{"formula": "ordered Ga0.5In0.5N", "sg": "I-42d", "case": "at the lattice parameters of ScInN2", "xc": "PBE0", "calculated bandgap [eV]": 1.6, "experiment": "Ga0.5In0.5N (alloy, wurtzite, P63mc): band gap 1.75 eV (film, 295 K, optical absorption)"}
{"formula": "NbP2", "sg": "C2/m", "case": "on the lattice of NbAs2", "xc": "optB88-vdW", "calculated bandgap [eV]": 0.0}
{"formula": "SrMg2N2", "sg": "P-3m1", "xc": "LDA", "calculated bandgap [eV]": 1.9}
{"formula": "CaGeO3", "sg": "R-3c", "xc": "HSE06", "calculated bandgap [eV]": 3.7}